Calculated properties

formula	space group	system	functional	remark	result	measured
A15 V3Co	-	-	r2SCAN meta-GGA	-	volume 12.3 Å³/atom	-
HfNb3Re4C2	P4mm	-	r2SCAN meta-GGA	-	bulk modulus 286 GPa	-
Sr2Lu6O11	Fdd2	-	HSE06 hybrid DFT	-	net magnetic moment 0.00 μB/atom	-
Pt2Ga	Fm-3m	-	r2SCAN meta-GGA	-	volume 16.4 Å³/atom	Pt2Ga (Pmma): volume 14.74 Å³/atom (diffraction)
LuHgSeI	Cmcm	-	r2SCAN+D4	-	formation energy -1.36 eV/atom	-
HfNbCN	I4_1md	-	PET-OMat-S (machine-learned potential)	-	lowest optical phonon at the zone centre (negative if imaginary) 127.8 cm⁻¹	-
TaIrNiAl	P4mm	-	DFT (PBEsol)	-	lowest optical phonon at the zone centre (negative if imaginary) 128.0 cm⁻¹	-
Dion–Jacobson RbCa2Ta3O10	-	-	HSE06 hybrid DFT	-	calculated least direct gap 4.16 eV; density 6.24 g/cm³; energy above competing phases 35 meV/atom	-
MgZnSn	F-43m	-	TPSS	-	volume 21.8 Å³/atom	-
BiCd2O2(AsO4)	Cmc2_1	-	r2SCAN meta-GGA	-	electronic permittivity by r2SCAN 4.15	-
BaSrTiO4	P-1	-	r2SCAN meta-GGA	-	formation energy -3.28 eV/atom	BaSrTiO4 (phase not stated): formation enthalpy -2276.1 kJ/mol
Hg2As2PI	C2/c	-	r2SCAN meta-GGA	-	electronic permittivity by r2SCAN 12.87	-
KHfF5	Cmcm	-	r2SCAN meta-GGA	-	static dielectric constant 5.8	-
Cu2AuVSe4	P-42m	-	r2SCAN meta-GGA	-	formation energy -0.48 eV/atom	-
Co3MnSe8	R-3	-	r2SCAN meta-GGA	-	density 6.55 g/cm³; energy above competing phases 51 meV/atom; cohesive energy 3.50 eV/atom; states at Fermi level 0.29 per eV per atom	-
GeSiCSn	P3m1	(11-20) face, 3.7 Å film	rev-vdW-DF2	-	surface electron affinity 3.93 eV	-
ZrH2I2	C2/m	-	optB86b-vdW	-	exfoliation energy 16.7 meV/Å²	-
Al2BP3	P3m1	-	DFT (PBEsol)	-	lattice constant a 3.637 Å; lattice constant c 9.141 Å; density 2.501 g/cm³; mean distance to the nearest neighbour 2.168 Å	-
TiMoB2	Amm2	(001) face	r2SCAN meta-GGA	-	surface energy 3.46 J/m2	-
Hf4N5	C2/m	-	r2SCAN, for the best-conducting or the mean polarisation	-	energy of the lowest plasmon for the best-conducting or the mean polarisation 15.94 eV	-
LaIrSiH	P4/nmm	-	r2SCAN meta-GGA	-	density 8.85 g/cm³; energy above competing phases -20 meV/atom; cohesive energy 5.51 eV/atom; states at Fermi level 0.39 per eV per atom	-
ordered Hf0.75Zr0.25N	Pm-3m	-	DFT (PBE)	-	density of states within about 0.4 eV of the Fermi level 0.306 states/eV per atom	-
Ruddlesden–Popper Nd2Ti2O5S2	-	-	r2SCAN meta-GGA	4f moments left out	net magnetic moment 0.00 μB/atom	-
UCo	I2_13	-	r2SCAN meta-GGA	-	formation energy -0.13 eV/atom	-